[r2SCAN meta-GGA] AuSnIrS₃ [Cmcm, orthorhombic]: volume = 20.6 Å³ per atom
[r²SCAN + spin-orbit coupling] Pt3Sb [I4/mmm] (remark: The undoped crystal's own electrons and holes change the coefficient by 10 μV/K or more up to 10²¹ per cm³ at 300 K, up to 10²¹ at 600 K and up to 10²¹ at 900 K, and the second set's often at heavier doping and lower temperature too. Those values, of which some even have their sign reversed, hang on the overlap, and on giving electrons and holes the same relaxation time. HSE06 gives these bands no gap): S_undoped(300 K) = -7 μV K⁻¹, S_undoped(600 K) = -8 μV K⁻¹, S_undoped(900 K) = -7 μV K⁻¹
[r2SCAN meta-GGA] RbNaZn₂Se₃ [C2/m, monoclinic], non-spin-polarized: enthalpy of formation = -1.04 eV atom⁻¹
[the study of a defect (r²SCAN+rVV10, along one configuration coordinate)] rhombohedral C60 polymer (C) [R-3m], Fe on C's site: FWHM of the defect emission band at 300 K = 0.26 eV, defect electron-phonon coupling strength (Huang-Rhys S) = 1.4
[r2SCAN meta-GGA] ScRuAl [Pnma, orthorhombic]: enthalpy of formation = -0.64 eV atom⁻¹
[r2SCAN meta-GGA] Be [P63/mmc]: C11 = 330 GPa, C12 = 27.5 GPa, C13 = 2.9 GPa, C33 = 401 GPa, C44 = 174 GPa [measured: C11 = 292.3 GPa (hcp, single crystal, 298 K), C12 = 26.8 GPa (single crystal, 300 K), C13 = 14 GPa (hcp, single crystal), C33 = 336.4 GPa (hcp, single crystal, 298 K), C44 = 166.2 GPa (hexagonal, single crystal, 75 K)]
[HSE06 + spin-orbit coupling] SrMgO₂ [Pnma, orthorhombic], p-type carriers: (S²σ/τ)_max at T = 300 K = 20 ×10¹⁰ W/(m K² s), (S²σ/τ)_max at T = 600 K = 35 ×10¹⁰ W/(m K² s), (S²σ/τ)_max at T = 900 K = 42 ×10¹⁰ W/(m K² s)
[DFT (PBEsol)] Mg2Cd2SeS3 [P1]: volume = 23.4 Å³ per atom
[r2SCAN meta-GGA] Pd₅Ga₂ [Pnma, orthorhombic]: density of electronic states at εF = 0.25 per eV per atom
[r2SCAN meta-GGA] Rb₂U₃O₈(TeO₃)₂ [P1̄, triclinic]: Pugh's ratio B/G = 1.55, P-wave velocity VP = 3.03 km s⁻¹, speed of sound (transverse waves) = 1.78 km s⁻¹, average elastic wave velocity vm = 1.98 km s⁻¹, Debye temperature θD = 224 K, minimum lattice thermal conductivity κ_min = 0.53 W/(m·K)
[r2SCAN meta-GGA] ZrNi₃Si₂ [P6/mmm, hexagonal]: density of electronic states at εF = 0.34 per eV per atom
[r²SCAN+rVV10] La₂Al₂Si₂As [R3̄m, rhombohedral]: volume = 23.8 Å³ per atom
[r²SCAN + spin-orbit coupling] Ru₂NbAl [Fm3̄m, cubic] (remark: The undoped crystal's own electrons and holes change the coefficient by 10 μV/K or more up to 10²⁰ per cm³ at 300 K, up to 10²⁰ at 600 K and up to 10²⁰ at 900 K, and the second set's often at heavier doping and lower temperature too. Those values hang on the overlap, and on giving electrons and holes the same relaxation time. HSE06 gives these bands a gap of 0.19 eV): relaxation-time-normalized electrical conductivity of the undoped crystal at 300 K = 16 ×10¹⁸ per Ω m s, relaxation-time-normalized electrical conductivity of the undoped crystal at 600 K = 20 ×10¹⁸ per Ω m s, relaxation-time-normalized electrical conductivity of the undoped crystal at 900 K = 26 ×10¹⁸ per Ω m s
[DFT (PBEsol)] diplatinum silicide (Pt₂Si) [I4/mmm, tetragonal], [001] axis strained uniaxially by +2%: electronic density of states near the Fermi level (within about 0.2 eV) = 0.243 states/eV per atom, average vF = 10.92 10⁵ m/s, ħω_p (directional average) = 7.313 eV, bare in-plane plasma frequency ωp,ab = 6.133 eV, bare c-axis plasma frequency ωp,c = 9.230 eV, mean ρ0 × λ over crystal directions = 10.96 10⁻¹⁶ Ω m²
[r2SCAN meta-GGA] potassium dimesoperiodate (K₄I₂O₉) [P6₃/mmc, hexagonal]: B = 34 GPa
[r2SCAN meta-GGA] Ta3W [Immm], neutral Ta vacancy, site 4j at 0.5 0 0.26, Ta-rich: unrelaxed defect formation energy = 4.06 eV
[r²SCAN+rVV10] Ba₄As₂O [I4mm, tetragonal]: volume = 32.5 Å³ per atom
[r²SCAN+rVV10] Tl₃ThNp₂Te₆ [C2/m, monoclinic]: centre of gravity of the occupied Te 5p states with respect to the Fermi energy = -3.58 eV
[r2SCAN meta-GGA] Be2Ga5Si2BAs10 [I-4]: modulus of elasticity in shear = 58 GPa, Young's modulus (Y) = 141 GPa
[r2SCAN meta-GGA] Er₂Ni₂Ga [Immm, orthorhombic]: hyperbolic window width = 0.00 eV, mean imaginary dielectric constant ε₂ due to interband transitions at wavelengths of 800 to 2500 nm = 34
[HSE06 hybrid DFT] dititanium nitride (Ti₂N) [P6₃/mmc, hexagonal]: electronic density of states near the Fermi level (within about 0.2 eV) = 0.683 states/eV per atom
[r²SCAN+rVV10 with HSE06 band edges] Y2TeSe2 [Immm], F on Se's site, in the growth that favours it most: defect formation energy of the +1 charge state for EF at the valence band edge = -0.29 eV, defect formation energy of the 0 charge state for EF at the valence band edge = 1.82 eV
[r2SCAN meta-GGA] BiIrO₄ [P2₁/c, monoclinic], (101̄) facet, terminated by 2 O over O: work function φ = 5.71 eV
[r2SCAN meta-GGA] CuTi₁₆S₃₂ [R3m, rhombohedral]: Bader volume averaged over Cu sites = 13.2 Å3, Bader volume averaged over Ti sites = 8.8 Å3, Bader volume averaged over S sites = 25.0 Å3